Computed values

| crystal | symmetry | method | result | measured |
|---|---|---|---|---|
| Ta2MnCo3 | R-3m | DFT (r2SCAN) | magnetic polarization J 0.56 T; degree of spin polarisation at the Fermi energy -55 % | - |
| O8 Pa1 Pu1 Zn2 | Cmmm, no. 65 | DFT (r2SCAN) | magnetic polarization J 0.076 T | - |
| In1 K3 S8 U3 | R-3m, no. 166 | r2SCAN+rVV10 | magnetic polarization J 0.22 T; degree of spin polarisation at the Fermi energy 79 % | - |
| MnRhZn2 | I4/mmm | DFT (r2SCAN) | magnetic polarization J 0.91 T; degree of spin polarisation at the Fermi energy -14 % | - |
| Np1 Pb2 Rb3 Se6 | C2/m, no. 12 | r2SCAN+rVV10 | magnetic polarization J 0.066 T; degree of spin polarisation at the Fermi energy -19 % | - |
| As1 Cl6 Ni1 Rb1 | P312, no. 149 | r2SCAN+U+rVV10 | magnetic polarization J 0.092 T | - |
| Sc2Mn3Ni | P63/mmc | DFT (r2SCAN) | magnetic polarization J 0.33 T; degree of spin polarisation at the Fermi energy 39 % | - |
| Mn4Al13Si4 | F-43m | DFT (r2SCAN) | magnetic polarization J 0.059 T; degree of spin polarisation at the Fermi energy 36 % | - |
| Ca2 Cl6 Mn1 | Pnnm, no. 58 | r2SCAN+U+rVV10 | magnetic polarization J 0.25 T | - |
| Ca2 Co1 Ir3 | R-3m, no. 166 | DFT (r2SCAN) | magnetic polarization J 0.20 T; degree of spin polarisation at the Fermi energy -7 % | - |
| Ce1 F8 Rb3 | I4/mmm, no. 139 | DFT (r2SCAN) | magnetic polarization J 0.049 T; degree of spin polarisation at the Fermi energy -100 % | - |
| Cu2 Y2 Zn1 | Immm, no. 71 | DFT (r2SCAN) | magnetic polarization J 0.044 T; degree of spin polarisation at the Fermi energy 27 % | - |
| C<sub>18</sub>H<sub>32</sub>CuN<sub>2</sub>O<sub>8</sub>P<sub>2</sub> | P-1, no. 2 | r2SCAN+rVV10 | magnetic polarization J 0.021 T | - |
| Br6 Cs3 V1 | R-3c, no. 167 | r2SCAN+U+rVV10 | magnetic polarization J 0.058 T | - |
| Hf1 Ir1 Ni4 | F-43m, no. 216 | DFT (r2SCAN) | magnetic polarization J 0.25 T; degree of spin polarisation at the Fermi energy -32 % | - |
| Cs2KU2Si4O14 | P2/m | r2SCAN+U | magnetic polarization J 0.031 T | - |
| Ba2 Cr1 S4 | Pnma, no. 62 | r2SCAN+rVV10 | magnetic polarization J 0.13 T | - |
| O6 Pa1 Pb1 W1 | P-31c, no. 163 | DFT (r2SCAN) | magnetic polarization J 0.083 T | - |
| Ca5 Ga2 Mg1 | I4/mcm, no. 140 | DFT (r2SCAN) | magnetic polarization J 0.013 T; degree of spin polarisation at the Fermi energy 4 % | - |
| Al1 Pd1 Zr1 | Pnma, no. 62 | DFT (r2SCAN) | magnetic polarization J 0.13 T; degree of spin polarisation at the Fermi energy 8 % | - |
| Fe4 Mn1 O10 Sr5 | Cmmm, no. 65 | r2SCAN+U | magnetic polarization J 0.17 T; degree of spin polarisation at the Fermi energy -79 % | - |
| L10 CoPt | P4/mmm | DFT (r2SCAN) | magnetic polarization J 1.07 T; degree of spin polarisation at the Fermi energy -59 % | net moment 1.2 μB/atom |
| In2 Ru1 Sc6 | P-62m, no. 189 | DFT (r2SCAN) | magnetic polarization J 0.094 T; degree of spin polarisation at the Fermi energy 34 % | - |
| Pa2 Rb1 S5 | Immm, no. 71 | r2SCAN+rVV10 | magnetic polarization J 0.058 T; degree of spin polarisation at the Fermi energy 100 % | - |
| Li3MnU3S8 | R-3m | DFT (r2SCAN) | magnetic polarization J 0.43 T; degree of spin polarisation at the Fermi energy 100 % | - |
| NpBrClF | R3m | r2SCAN+rVV10 | magnetic polarization J 0.48 T | - |
| In3 Mn1 Pt12 | P4/mmm, no. 123 | DFT (r2SCAN) | magnetic polarization J 0.21 T; degree of spin polarisation at the Fermi energy 12 % | - |
| Ba3 In1 Rh1 | Pm, no. 6 | DFT (r2SCAN) | magnetic polarization J 0.019 T; degree of spin polarisation at the Fermi energy 8 % | - |
| TiNbI6 | C2/m | r2SCAN+U+rVV10 | magnetic polarization J 0.079 T | - |
| Ba2 O6 Pt1 Rh1 | C2/m, no. 12 | DFT (r2SCAN) | magnetic polarization J 0.084 T; degree of spin polarisation at the Fermi energy -96 % | - |
| Co6 Mn5 Mo1 | Immm, no. 71 | DFT (r2SCAN) | magnetic polarization J 1.88 T; degree of spin polarisation at the Fermi energy 76 % | - |
| EuCu(CO3)2 | C2/c | r2SCAN+U | magnetic polarization J 0.62 T; degree of spin polarisation at the Fermi energy 100 % | - |